With r2SCAN meta-GGA, we obtain for La2FeN3 in Immm, No. 71 an electron effective mass of 0.49 m_e. Calculations on In2AlAs3 in Imm2 with PET-OMAD-S (machine-learned potential) yield a shear modulus (Hill average) of 27.06 GPa, a Young's modulus (Hill average) of 70.15 GPa, a Poisson's ratio (Hill average) of 0.296, a Vickers hardness (empirical estimate) of 4.087 GPa, a longitudinal speed of sound in a polycrystal of 4.294 km/s and a transverse speed of sound in a polycrystal of 2.312 km/s. With MACE-MPA-0 (machine-learned potential), we obtain for YScN2 in P3m1, No. 156 (remark: doubtful; without LO-TO splitting) a highest zone-center phonon of 506 cm-1. With r2SCAN meta-GGA, we obtain for HgCd4O5 in Cm, No. 8 a volume of 13.8 Å³/atom. Calculations on As2TeSeS in P1, No. 1 with HSE06 hybrid DFT yield a calculated band gap of 1.70 eV. With GW (G₀W₀@PBE), we obtain for fluorite-type SrCl2 in Fm-3m (+1% biaxial strain in the (110) plane, other dimensions held) a calculated band gap of 7.67 eV. As measured, unstrained SrCl2 (Fm-3m) has a band gap of 7.5 eV (Cl K and L2). Calculations on PdPS in P213 with r2SCAN meta-GGA yield a share of sunlight that a flat surface absorbs of 50 %, a plasmonic quality −ε1/ε2 at 633 nm of 0.00 and a reflectance at 633 nm of 38 %. With r2SCAN meta-GGA, we obtain for Sr2Mn5As4F2 in P-4m2, No. 115 (remark: the magnetic order is undecided) a largest atomic moment of 4.24 μB, a magnetisation of 0.23 T and a lead of parallel spins over the best other order of -431 meV per magnetic atom. Calculations on Li4Cl in I4_1/amd, No. 141 with r2SCAN meta-GGA yield a density of 1.03 g/cm³, an energy above competing phases of 173 meV/atom, a cohesive energy of 2.18 eV/atom and a states at Fermi level of 0.20 per eV per atom. Calculations on the −2.5% strained C-terminated 3C-SiC(111) surface functionalized with ⅔ CN and ⅓ As with LDA (remark: counted from the hydrogen-terminated face) yield an added surface stress of -6.08 N/m. With BEEF-vdW, we obtain for sodium ferrite (NaFeO2) in Ima2, No. 46 a density of 3.07 g/cm³. In experiments on NaFeO2 (phase not stated), the density is 4.05 g/cm³. With r2SCAN+rVV10, we obtain for Pb3AlF9 in R-3, No. 148 a volume of 14.5 Å³/atom. With r2SCAN+rVV10, we obtain for Th3Si4I2 in P-3m1, No. 164 a density of 7.45 g/cm³, an energy above competing phases of 33 meV/atom, a cohesive energy of 5.51 eV/atom and a states at Fermi level of 0.47 per eV per atom. With r2SCAN+rVV10, we obtain for PdGeS in Pca2_1, No. 29 a magnetic moment of 0.00 μB/atom. Calculations on gadolinium triiodide (GdI3) in R-3, No. 148 with r2SCAN+rVV10 yield a density of 5.20 g/cm³, an energy above competing phases of -183 meV/atom and a cohesive energy of 3.76 eV/atom. When GdI3 (BiI3 type, R-3) is measured, the density is 5.22 g/cm³ (doped with 2% Ce). Calculations on TiMoN in P3m1, No. 156 with r2SCAN meta-GGA yield an elastic Debye temperature of 615.3 K.